DFT results

compound & space group & system & functional & remark & result & observed \\
\hline
Ca3NbO5 & P-1 & - & r2SCAN & - & density 3.89 g/cm³; energy above competing phases 134 meV/atom; cohesive energy 6.03 eV/atom & - \\
AgMnScBr6 & P-31c & - & r²SCAN+U+rVV10 & - & band centre from the valence band top (filled shells, Br 4p) -2.35 eV & - \\
tetragonal V$_4$Ru$_6$ZnIn & I4/mmm & - & r2SCAN & - & volume 13.9 Å³/atom & - \\
Ba2SiTe4 & P21/m & - & r²SCAN+rVV10 & - & energy above hull 3 meV/atom; cohesive energy 4.04 eV/atom; density 5.20 g/cm³; formation energy with spin-orbit coupling -1.273 eV/atom & density 5.22 g/cm³ (monoclinic) \\
Pr2MoB2O9 & P-1 & Be on B's site, site 2i at 0.24 0.75 0.84, in the growth that favours it most & r²SCAN with HSE06 band edges & - & formation energy with Fermi level in mid gap 1.27 eV & - \\
trigonal Rb$_2$PbCl$_6$ & P$\bar{3}$m1 & - & r2SCAN & - & volume 30.2 Å³/atom & Rb2PbCl6 (Fm-3m): volume 29.46 Å³/atom (diffraction) \\
rhombohedral La$_6$MoO$_{12}$ & R$\bar{3}$ & - & AMSET without the carriers' screening of phonons (r²SCAN's bands fitted to HSE06's, with spin-orbit coupling) & - & share of polar phonons in the pure crystal's scattering of electrons at 900 K 45 %; ratio of the best axis's peak power factor with electrons at 900 K by AMSET to the worst axis's at that doping 1.4; peak power factor with electrons at 900 K by AMSET along the best axis 0.3 μW/(cm K²); conductivity with 10¹⁹ electrons per cm³ at 900 K by AMSET 0.00 S/cm; mobility with 10¹⁹ electrons per cm³ at 900 K by AMSET 0.0 cm²/(V s) & - \\
tetragonal NaTaO$_3$ & - & - & r2SCAN & - & electron density of states mass 1.5 m_e; effective density of conduction states at 300 K 4.5e+19 per cm³; distance to the next conduction band 0.00 eV; hole mass 1.9 m_e; hole density of states mass 4.9 m_e; effective density of valence states at 300 K 2.7e+20 per cm³ & - \\
CuPS3 & P42/mnm & - & r2SCAN & - & mean on site force constant (Cu) 68 N/m; mean on site force constant (P) 332 N/m; mean on site force constant (S) 165 N/m & - \\
InCdBr3 & Pnma & - & HSE06 & - & calculated band gap 2.59 eV & - \\
D022-TiGa$_3$ & - & - & rev-vdW-DF2 & - & density of states within about 0.2 eV of the Fermi level 0.359 states/eV per atom; mean Fermi velocity 5.553 10⁵ m/s & - \\
monoclinic K$_2$TlCeCl$_6$ & P2$_1$/c & - & r²SCAN+U & - & mean Bader basin volume (K) 22.6 Å³; mean Bader basin volume (Tl) 32.8 Å³; mean Bader basin volume (Ce) 20.0 Å³; mean Bader basin volume (Cl) 37.3 Å³ & - \\
glassy GeO (atomic ratio Ge:O = 33.3:66.7) & - & Ge-site Ru, averaged over sites & r2SCAN & the same calculation in HSE06 failed its lab check; a learned potential made the glass & transition level above valence band (+2/+1) 0.31 eV; transition level above valence band (+1/0) 1.65 eV; transition level above valence band (0/-1) 3.23 eV; transition level above valence band (-1/-2) 4.52 eV & - \\
crystalline Ta$_3$Ir in contact with a-ZrO$_2$, with 7 interfacial O atoms per nm² & - & - & r²SCAN with HSE06 band edges & a learned potential made the glass; doubtful & hole barrier 3.691 eV & - \\
tetragonal Ti$_3$MoCuNi & I4/mmm & - & PBEsol & - & lowest optical phonon at the zone centre (negative if imaginary) -33.86 cm⁻¹ & - \\
hexagonal Zr$_{10}$Sn$_3$Bi$_3$ & P$\bar{6}$2m & - & r2SCAN & - & states at the Fermi level per eV per atom of its element (Zr 4d) 0.86; states at the Fermi level per eV per atom of its element (Sn 5s) 0.010; states at the Fermi level per eV per atom of its element (Sn 5p) 0.074; states at the Fermi level per eV per atom of its element (Bi 6s) 0.010; states at the Fermi level per eV per atom of its element (Bi 6p) 0.057 & - \\